First-principles data

Formula, Space group, Case, Functional, Remark, Result, measured
Co₄YBaO₇, "Cmc2₁, no. 36", -, r2SCAN+U, -, gap slope with pressure -13.7 meV/GPa; theoretical gap slope with log volume 1.70 eV; theoretical least direct gap slope with log volume 1.74 eV; log moment slope with log volume 0.20; hydrostatic bulk modulus 125 GPa, -
ye'elimite (Ca₄Al₆O₁₆S), "I4̄3m, no. 217", -, r2SCAN meta-GGA, -, mean Bader charge (Ca) 1.64 e; mean Bader charge (Al) 2.57 e; mean Bader charge (S) 3.99 e; mean Bader charge (O) -1.62 e, -
amorphous Zr76N24, -, -, r2SCAN meta-GGA, a learned potential made the glass, density 6.411 g/cm³; mean coordination 10.92; mean bond length 2.979 Å; formation energy -0.740 eV/atom, -
Ge₅SSe₃Te, "R3m, no. 160", at 8 GPa, HSE06 hybrid DFT, -, theoretical band gap 0.00 eV, -
N, "P1̄, no. 2", -, rVV10, -, theoretical smallest direct gap 6.777 eV, "N2 (Pa-3): optical gap = 8.5 eV (film, 6 K, VUV absorption)"
ReVN₄H₄, "Pmma, no. 51", -, r2SCAN+rVV10, -, theoretical band gap 1.38 eV, -
cubic Y₂O₃, "Ia3̄, no. 206", Zr_Y–V_Y pair, r2SCAN meta-GGA, the host may rearrange around Zr_Y–v_Y(+1), transition level above valence band (+1/-2) 0.74 eV, -
Al₂Au₄Cu₃, "C2/m, no. 12", -, r2SCAN meta-GGA, -, absorption of a small sphere in water (400 to 700 nm) 26 μm²/μm³; absorption of a small sphere in water (700 to 1350 nm) 1.8 μm²/μm³, -
Mg2Ga3AlO8, R3m, -, DD-r2SCANH, -, theoretical band gap 6.61 eV, -
AgNi₄Y, "F4̄3m, no. 216", -, r2SCAN meta-GGA, -, shear modulus 69.7 GPa; Young's modulus 181 GPa; Poisson ratio 0.30; density 8.62 g/cm³; hydrostatic bulk modulus 150 GPa; universal anisotropy index 0.05, -
polar orthorhombic ZrO₂(100) covered by TaC(100), -, -, r2SCAN+rVV10, -, shortest distance across 2.07 Å; interface dipole -0.69 eV, -
CsK2B4PO10, P-1, -, r2SCAN meta-GGA, -, volume 13.8 Å³ per atom, -
AgRhIrCa₂, "Cm, no. 8", -, SCAN+rVV10, -, density of states within about 0.4 eV of the Fermi level 0.583 states/eV per atom; energy of mixing from Ca2Rh2Ag and Ca2Ir2Ag in the Immm structure 16.62 meV/atom, -
β-Ga₂O₃, "C2/m, no. 12", Cl_O–S_O pair, PBE0, Cl_O–S_O(+5) may not be converged; S_O(+4) may not be converged; the host may rearrange around S_O(+4), binding energy (positive if they attract) (Cl_O(+1) + S_O(+4) → Cl_O–S_O(+5)) -0.84 eV, -
RhLa₆Sb₂, "P6̄2m, no. 189", -, r2SCAN+rVV10, -, density 7.04 g/cm³, -
Al₄Ir₆VTa, "I4/mmm, no. 139", -, r2SCAN meta-GGA, -, density 14.89 g/cm³; mean distance to the nearest neighbour 2.601 Å; lattice constant a 4.088 Å; lattice constant c 19.93 Å; mean distance from Ta to its 12 nearest neighbours 2.799 Å; mean distance from V to its 12 nearest neighbours 2.799 Å, -